1. hexagonal YbZnIn(0001) surface in #194, terminated by ZnIn over Yb: r2SCAN work function 4.20 eV
2. monoclinic Hf₂TiSe₄ in #12: r2SCAN states at the Fermi level per eV per atom of its element (Hf 5d) 0.57, states at the Fermi level per eV per atom of its element (Ti 3d) 1.11, states at the Fermi level per eV per atom of its element (Se 4p) 0.071
3. rhombohedral FrTlCl₃ in #148: r²SCAN+rVV10 shifted to the HSE06 gap refractive index at long wavelengths 2.06, electronic permittivity 4.25, refractive index at 589 nm 2.79, birefringence at long wavelengths 0.015, birefringence at 589 nm 0.105, onset of direct absorption at 1 per μm 2.24 eV
4. trigonal GaBNP in #156, (101̄0) plane strained biaxially by -1.5%: PBEsol calculated band gap 0.46 eV
5. tetragonal Ta₂Co₃NiSi₄ in #115, using the Hf₂Co₃NiSi₄ cell parameters: PBEsol mean distance to the nearest neighbour 2.349 Å, mean distance from the Ta site to its 16 nearest neighbours 2.936 Å
6. orthorhombic ordered W₀.₅Mo₀.₅Se₂ in #35, selenium on the tungsten site, under the most favorable growth conditions for the defect: r²SCAN+rVV10 with HSE06 band edges (remark: further charges may be stable) formation energy with Fermi level in mid gap 2.60 eV
7. monoclinic Pd₃BiSb in #12: r2SCAN reflectance (450 nm) 53 %, reflectance (550 nm) 57 %, reflectance (633 nm) 62 %, reflectance (650 nm) 63 %
8. cubic ZnO (zinc monoxide) in #216: rigid-ion Morse (force field) volume 11.7 Å³ per atom [observed: ZnO (P63mc): volume = 11.90 Å³/atom (293 K, diffraction)]
9. CeFe3(BO3)4 in R32: r²SCAN+U field gradient Vzz (Fe) -1.39 ×10²¹ V/m², field gradient's asymmetry (Fe) 0.55
10. tetragonal La₂Pd₃CuZn₄ in #115: r2SCAN wavelength (dip in reflectance) 410 nm, reflectance (dip in reflectance) 44 %
11. BaPtAl4 in Pmma: r2SCAN volume 21.9 Å³ per atom
12. orthorhombic SiAs2 in Pbam, Se on As's site, site 4h at 0.05 0.89 0.5: r²SCAN+rVV10 with HSE06 band edges (remark: further charges may be stable) transition level above valence band (+1/-1) 1.43 eV, transition level below conduction band (+1/-1) 0.07 eV